When IrAsTe (Pmn2_1, orthorhombic) is calculated with sX-LDA (remark: doubtful: the gap is so narrow that the bands may be crossed or inverted), the theoretical lowest direct bandgap is 1.586 eV.

When Li2MgGeTe4 (I-4, tetragonal) ((001)-plane biaxial strain: +2%) is calculated with HSE06, the theoretical lowest direct bandgap is 2.147 eV.

When monoclinic ZrO2 (P21/c) (-4.5% uniaxial strain along [001]) is calculated with HSE06@PBE, the theoretical lowest direct bandgap is 5.934 eV. Experimentally, unstrained ZrO2 (monoclinic, P21/c) has a smallest direct gap of 5.3 eV (electron energy loss spectroscopy).

We ran HSE06 on ordered Cd0.25Mg0.75O (R-3m, rhombohedral) and found that its theoretical lowest direct bandgap is 4.027 eV.

We ran DD-r2SCANH on Na2TaBiO6 (R3, rhombohedral) ((0001)-plane biaxial strain: +1.6%) and found that its theoretical lowest direct bandgap is 3.376 eV.

We ran PBE0 on NbPtIn (F-43m) and found that its theoretical lowest direct bandgap is 1.647 eV.

We ran HSE06+D3(BJ) on NaSnAs (P6_3mc, hexagonal) and found that its theoretical lowest direct bandgap is 1.045 eV. When it is measured, the smallest direct gap is 0.76 eV (powder, diffuse reflectance).

When a freestanding sheet of ThNI is calculated with HSE06, the theoretical lowest direct bandgap is 3.860 eV.

When Sb2S3 (P2_1/c, monoclinic) is calculated with HSE06+D3(BJ), the theoretical lowest direct bandgap is 2.340 eV. As measured, Sb2S3 (Pnma) has a smallest direct gap of 1.72 eV (single crystal, optical absorption).

We ran HSE06 on Sr3Ga2As4 (C2/m, monoclinic) (in the unit cell of Sr3In2As4) (remark: doubtful) and found that its theoretical lowest direct bandgap is 0.822 eV.

When GaAlBP3 (P3m1, trigonal) ((0001)-plane biaxial strain: +0.75%) is calculated with rSCAN, the theoretical lowest direct bandgap is 1.249 eV.

We ran r2SCAN+D3(BJ) on CaCl2 (Fm-3m, cubic) and found that its theoretical lowest direct bandgap is 5.368 eV. As measured, CaCl2 (Pnnm) has a band gap of 10.5 eV (single crystal, XPS and quantum yield).

When Mg3Sb2 (P-3m1, trigonal) (+1% [0001] uniaxial strain) is calculated with HSE06, the theoretical lowest direct bandgap is 1.769 eV.

We ran rev-vdW-DF2 on orthorhombic perovskite YInO3 (+3% (001) biaxial strain, out-of-plane dimension fixed) and found that its theoretical lowest direct bandgap is 2.390 eV.

We ran DD-r2SCANH on SrMg2TeO6 (R-3, rhombohedral) and found that its theoretical lowest direct bandgap is 7.089 eV.

We ran HSE06+D3 on ordered Ga0.625Al0.375Se0.875S0.125 (P3m1, trigonal) and found that its theoretical lowest direct bandgap is 1.820 eV and its hole effective mass mh* harmonically averaged over directions is 0.720 m0.

We ran HSE06 on AcBr2I (Cmcm, orthorhombic) (+2% [010] uniaxial strain) and found that its theoretical lowest direct bandgap is 3.952 eV.

We ran evGW0@r2SCAN on MgZnO2 (P4/mmm) (+1% uniaxial strain along [110]) and found that its theoretical lowest direct bandgap is 5.260 eV. Experimentally, MgZnO2 (alloy, P63mc) has a band gap of 4.5 eV (film).

When As2TlO4F (C2/m, monoclinic) is calculated with B3PW91, the theoretical lowest direct bandgap is 2.693 eV.

When rhombohedral LiNbO3 (R3c, rhombohedral) ((0001)-plane biaxial strain: +2%) is calculated with LDA, the theoretical lowest direct bandgap is 3.532 eV. As measured, unstrained LiNbO3 (R3c) has a smallest direct gap of 3.8 eV (single crystal, optical absorption).

We ran HSE06+D3 on C4H6N2S2Sn (Pmmn, orthorhombic) (3 GPa) and found that its theoretical lowest direct bandgap is 4.811 eV.

We ran HSE12+SOC on a (11-20)-oriented Ba2PI surface (R-3m, rhombohedral) (slab thickness = 9.4 Å) and found that its theoretical lowest direct bandgap is 2.100 eV.

When GeSe2 (C2/c, monoclinic) is calculated with HSE06, the theoretical lowest direct bandgap is 1.000 eV. As measured, GeSe2 (P21/c) has a band gap of 2.5 eV (crystalline).

When ordered Mg0.2Hg0.8S (P3m1, trigonal) (P3m1 configuration, 20% heteroatomic pairs) is calculated with SOGGA11-X, the theoretical lowest direct bandgap is 2.562 eV.

We ran TPSS on ordered Ba0.25Ca0.75O (Cmmm, orthorhombic) (3 GPa) and found that its theoretical lowest direct bandgap is 2.851 eV.

When LiInS2 (P3m1, trigonal) is calculated with HSE06, the theoretical lowest direct bandgap is 3.525 eV. Measurements on LiInS2 (Pna21) find a band gap of 3.54 eV (single crystal).

We ran TASK on InGa3Te2Se2 (Cm) (-1% uniaxial strain along [010]) (remark: doubtful: the result may owe much to the strain of another method's geometry) and found that its theoretical lowest direct bandgap is 1.415 eV.

When ordered In0.5Ga0.5S0.75Se0.25 (R3m, rhombohedral) ((0001)-plane biaxial strain: -1%) is calculated with r2SCAN0, the theoretical lowest direct bandgap is 2.770 eV.

We ran r²SCAN on ZnSe (R3m, rhombohedral) and found that its theoretical lowest direct bandgap is 1.884 eV. Experiment gives ZnSe (zincblende, F-43m) a band gap of 2.7 eV (298 K).

We ran mBJ on MgZn2O3 (I-4m2) (-2.25% biaxial strain in the (110) plane, other dimensions held) and found that its theoretical lowest direct bandgap is 3.313 eV. In experiments on MgZn2O3 (alloy, P63mc), the band gap is 3.99 eV (film, optical transmission).

When KAg2PS4 (I-42m, tetragonal) is calculated with r²SCAN, the theoretical lowest direct bandgap is 2.092 eV.

When SnGeO3 (R-3) (+1% uniaxial strain along [11-20]) is calculated with LDA, the theoretical lowest direct bandgap is 2.914 eV.